DFT results

- Au2TiHf (P4mm, No. 99): r2SCAN meta-GGA formation energy -0.52 eV atom⁻¹
- mercury indium sulfide (I-4, No. 82): DFT-LDA (remark: doubtful: it includes the strain energy of another functional's geometry) formation energy -0.55 eV atom⁻¹
- holmium orthophosphate (I41/amd, No. 141): vdW-DF-cx formation energy -3.16 eV atom⁻¹; vs measured: formation enthalpy -1972 kJ/mol (powder, 298.15 K, oxide-melt solution calorimetry)
- LaAg2Zn (R-3m): optPBE-vdW (remark: doubtful: it includes the strain energy of another functional's geometry) formation energy -0.25 eV atom⁻¹
- IrPbKH6 (P3m1, No. 156): PET-OMAD-S (machine-learned potential) formation energy -0.19 eV atom⁻¹
- CrMg2Br6 (C2/m, No. 12): r2SCAN+U+rVV10 formation energy -1.45 eV atom⁻¹
- TiPt4 (I4/m): HSE06 hybrid DFT formation energy -0.71 eV atom⁻¹
- Ta3Am2FrO10 (P4/mmm, No. 123): r2SCAN meta-GGA formation energy -3.08 eV atom⁻¹